Computed values

MS2 run on RbO3Cl in R3m finished: calculated direct band gap = 5.694 eV
DFT-PBEsol run on delafossite CuRhO2 in R-3m finished: calculated direct band gap = 0.999 eV
PBEsol+U run on ZnSiN2 in P3m1, (0001) in-plane biaxial strain of +1% finished: calculated direct band gap = 1.035 eV
HSE06@PBE run on AlAs, uniaxial [001] strain of -1.6% finished: calculated direct band gap = 2.743 eV [experiment: unstrained AlAs (F-43m): smallest direct gap = 3.01 eV (300 K)]
HSE06@PBE run on NaInSe2 in R-3m finished: calculated direct band gap = 2.071 eV
MS2 run on B3 BeS, uniaxial [111] strain of +1.5% finished: calculated direct band gap = 6.150 eV
DFT-PBE run on CdZnSSe in Pmm2, -0.8% uniaxial strain along [001] finished: calculated direct band gap = 0.900 eV [experiment: Cd0.5Zn0.5S0.5Se0.5 (wurtzite, P63mc): band gap = 2.45 eV (film, 300 K, optical transmission)]
optB88-vdW run on MgSc2GeO6 in P21/c, under an applied pressure of 15 GPa finished: calculated direct band gap = 4.715 eV
HSE06@PBE run on WMo2S6 in Cm finished: calculated direct band gap = 1.800 eV
HSE06@PBE run on zinc-blende ZnS, (001) in-plane biaxial strain of +1.6% finished: calculated direct band gap = 3.275 eV [experiment: unstrained ZnS (β, zincblende, F-43m): band gap = 3.84 eV]
GW (G0W0@PBE) run on zinc-blende GaAs in F-43m, -3% biaxial strain in the (001) plane, other dimensions held finished: calculated direct band gap = 1.824 eV [experiment: unstrained GaAs (F-43m): band gap = 1.42 eV (300 K, bulk)]
DFT-PBE run on rock-salt SrTe in Fm-3m, +1.2% biaxial strain in the (110) plane finished: calculated direct band gap = 2.429 eV [experiment: unstrained SrTe (Fm-3m): smallest direct gap = 3.6 eV (optical spectroscopy)]
GW (G0W0@PBE) run on scheelite-type ZrGeO4 finished: calculated direct band gap = 5.916 eV
revTPSS run on Cd2SSe in P-4m2, -0.8% biaxial strain in the (001) plane finished: calculated direct band gap = 0.899 eV
vdW-DF run on antifluorite Na2S in Fm-3m finished: calculated direct band gap = 2.580 eV
DFT-PBE run on cubic CaF2 finished: calculated direct band gap = 7.669 eV [experiment: smallest direct gap = 12.1 eV (far-UV reflectance)]